Table 1. Electron affinity of some elements
Element	EA (eV)
radon	unbound
tantalum	0.33
europium	0.12
manganese	unbound
bromine	3.36
neon	unbound